DFT results

compound & space group & case & method & remark & result & lab value \\
\hline
Cs$_2$SrThO$_4$ & P2/m & - & DFT (r2SCAN) & - & calculated energy gap 2.8 eV & - \\
Rb$_3$Mo$_{10}$O$_{30}$ & C2/m & - & r²SCAN+U & - & density 4.43 g/cc & - \\
Sr$_2$PdZn$_4$Ge$_3$ & P$\bar{4}$m2 & - & DFT (r2SCAN) & - & imaginary part of the dielectric constant due to interband transitions at 0.5 eV 36; imaginary part of the dielectric constant due to interband transitions at 0.75 eV 19; imaginary part of the dielectric constant due to interband transitions at 1 eV 17; imaginary part of the dielectric constant due to interband transitions at 1.25 eV 21; imaginary part of the dielectric constant due to interband transitions at 1.5 eV 13; imaginary part of the dielectric constant due to interband transitions at 2 eV 21 & - \\
C17H13N3O & P-1 & - & r²SCAN+rVV10 & - & formation energy from the elements 0.0 eV per atom & - \\
HfNiZnAl & F$\bar{4}$3m & - & DFT (r2SCAN) & - & reflectivity for light of wavelength 450 nm 42 %; reflectivity for light of wavelength 550 nm 41 %; reflectivity for light of wavelength 633 nm 49 %; reflectivity for light of wavelength 650 nm 50 % & - \\
Na$_2$CdMnBr$_6$ & R3 & - & r²SCAN+U+rVV10 & - & DOS effective mass m$_d$* of the conduction band 0.40 m₀; 300 K effective density of conduction-band states N$_C$ 6.4e+18 cm^-3; ΔE to next CB (same spin) 0.67 eV; hole eff. mass 1.5 m₀; valence-band density-of-states effective mass 2.4 m₀; N$_v$ at room temperature 9.5e+19 cm^-3 & - \\
Pr$_2$Cu$_2$Cd & C2/m & - & DFT (r2SCAN) & - & elastic constant C$_{11}$ 76.2 GPa; elastic constant C$_{12}$ 54.5 GPa; elastic constant C$_{13}$ 52.3 GPa; elastic constant C$_{22}$ 70.0 GPa; elastic constant C$_{23}$ 42.1 GPa; elastic constant C$_{33}$ 77.5 GPa & - \\
wurtzite AlAs & - & holes & r²SCAN+SOC & - & 300 K Seebeck coefficient when doped to 1e+18 carriers per cubic centimeter 445 μV/K; 300 K Seebeck coefficient when doped to 1e+19 carriers per cubic centimeter 260 μV/K; 300 K Seebeck coefficient when doped to 1e+20 carriers per cubic centimeter 124 μV/K; 300 K Seebeck coefficient when doped to 1e+21 carriers per cubic centimeter 40 μV/K & - \\
KTlV2O6 & C2/c & - & DFT (r2SCAN) & - & mean atomic volume 17 Å3/atom & - \\
LaTa$_2$O$_5$N & P2$_1$ & - & hybrid DFT (HSE06) & - & calculated energy gap 3.7 eV & - \\
Cu$_2$MgTiS$_4$ & I$\bar{4}$2m & - & DFT (r2SCAN) & - & formation energy from the elements -1.1 eV per atom & - \\
Mn3RhS6 & R-3 & - & DFT (r2SCAN) & - & averaged Mn self-IFC 125 N/m; averaged Rh self-IFC 169 N/m; averaged S self-IFC 117 N/m & - \\
LaAgTiO$_4$ & P4/nmm & - & DFT (r2SCAN) & - & mean atomic volume 13 Å3/atom & volume 13.31 Å³/atom (diffraction) \\
γ-CaP$_2$O$_6$ & Cc & - & DFT (r2SCAN) & signs depend on the cell's orientation & d$_{11}$ -3.0 pC/N; d$_{12}$ 0.9 pC/N; d$_{13}$ 1.7 pC/N; d$_{15}$ -0.5 pC/N; d$_{24}$ 2.8 pC/N; d$_{26}$ 4.3 pC/N & - \\
MgCN2 & R-3m & Al on Mg's site & r²SCAN with HSE06 band edges & - & number of unpaired electrons in the +1 charge state 0.00; number of unpaired electrons in the 0 charge state 1; number of unpaired electrons in the -1 charge state 0.00; number of unpaired electrons in the -2 charge state 1 & - \\
K2Cu2ThS4 & C2/m & electrons & r²SCAN+SOC & The undoped crystal's own electrons and holes change the coefficient by 10 μV/K or more up to 10¹⁸ per cm³ at 900 K, and the second set's often at heavier doping and lower temperature too. Those values hang on the gap, and on giving electrons and holes the same relaxation time. r2SCAN usually makes a gap too narrow. HSE06 gives these bands a gap of 1.95 eV & 900 K Seebeck coefficient when doped to 1e+18 carriers per cubic centimeter -650 μV/K; 900 K Seebeck coefficient when doped to 1e+19 carriers per cubic centimeter -465 μV/K; 900 K Seebeck coefficient when doped to 1e+20 carriers per cubic centimeter -267 μV/K; 900 K Seebeck coefficient when doped to 1e+21 carriers per cubic centimeter -80 μV/K & - \\
Ba$_3$GaN$_3$ & P2$_1$/c & - & HSEsol & - & calculated energy gap 2.2 eV & - \\
Hf$_6$IrSn & R$\bar{3}$ & - & DFT (r2SCAN) & - & ħω_p (intraband, unscreened) 2.58 eV; lowest principal unscreened plasma frequency 2.33 eV; energy of the lowest-lying plasmon 16.51 eV; solar absorptivity of the opaque material 43 %; visible transmittance T$_{vis}$ at a film thickness of 10 nm 21 %; spectral width of the hyperbolic regime 0.00 eV & - \\
Li$_4$HF$_3$ & Pm$\bar{3}$m & -0.75% [111] uniaxial strain & hybrid DFT (HSE06) & doubtful: the differences between the cells may be largely numerical noise or rounding & directionally averaged hole effective mass (harmonic mean) 2.078 m₀ & - \\
KDy(C2O4)(SO4)·H2O & P21/c & (001) surface, ending in O over 2 H (out of DyH2), O, S, 2 O, O, Dy (out of DyH2) and O & r²SCAN+rVV10 & 4f levels left out & occupied surface-state energy relative to the VBM 1.02 eV; bulk CBM minus lowest unoccupied surface-state energy 0.15 eV; directionally averaged tensile surface stress 0.1 N/m & - \\
Sc$_2$MgHfN & P4/mmm & - & DFT (r2SCAN) & - & reflectivity for light of wavelength 450 nm 48 %; reflectivity for light of wavelength 550 nm 46 %; reflectivity for light of wavelength 633 nm 48 %; reflectivity for light of wavelength 650 nm 49 % & - \\
NbCoAs & Pnma & dilute V solute & DFT (r2SCAN) & it replaces Nb & E$_{sol}$ at the solubility limit 0.14 eV; misfit volume ΔV -3.1 Å³ per solute atom; impurity magnetic moment 1.5 Bohr magnetons & - \\
CaGa$_2$P$_2$O$_7$ & R32 & - & DD-r²SCANH & - & calculated energy gap 6.5 eV & - \\
MoNi$_4$Ru & Cmcm & - & DFT (r2SCAN) & - & formation energy from the elements 0.0 eV per atom & - \\
Fr$_2$Ti$_2$O$_5$ & C2/m & - & r²SCAN+U & - & maximum phonon frequency 901 cm⁻¹; frequency of the highest longitudinal optical (LO) mode at the Γ point 901 cm⁻¹; phonon band center 310 cm⁻¹; Debye temperature from the mean phonon frequency 594 K; widest gap in the phonon density of states 34 cm⁻¹; ZPE 57.6 meV per atom & - \\
Ru5Ir & Cm & - & DFT (r2SCAN) & - & formation energy from the elements 0.0 eV per atom & - \\
Ba3Al2Sb4 & Pnma & - & r²SCAN+rVV10 & - & energy above hull (E$_{hull}$) 3 meV per atom; cohesive energy 3.76 eV per atom; density 5.09 g/cc; energy of formation including the spin-orbit interaction -0.947 eV per atom & - \\
MgB$_2$C$_2$ & P$\bar{3}$m1 & - & DFT (r2SCAN) & - & formation energy from the elements 0.0 eV per atom & - \\
NbNiIn & F$\bar{4}$3m & - & DFT (r2SCAN) & - & 4d-projected electron count per Nb site in the occupied bands 4.2; Nb 4d-band center vs. VBM (occupied states) -2.09 eV; 3d-projected electron count per Ni site in the occupied bands 8.7; Ni 3d-band center vs. VBM (occupied states) -2.47 eV; 5s-projected electron count per In site in the occupied bands 1.1; In 5s-band center vs. VBM (occupied states) -6.21 eV & - \\
Bi4As2Se3 & P-3m1 & - & optB86b-vdW & - & formation energy from the elements -0.2 eV per atom & - \\
SrPd$_3$Hf$_4$O$_{12}$ & Im$\bar{3}$ & - & DFT (r2SCAN) & - & calculated minimum direct band gap 1.49 eV; calculated band-gap energy (incl. SOC) 1.48 eV & - \\
CaPtSi & P2$_1$/c & - & DFT (r2SCAN) & metallic, and in good metals electrons carry most of the heat & Pugh's ratio B/G 1.82; speed of longitudinal sound waves 3.92 km s⁻¹; shear-wave speed c$_s$ 2.21 km s⁻¹; average speed of sound 2.46 km s⁻¹; Debye temperature 270 K; κ$_{min}$ 0.63 W/m-K & - \\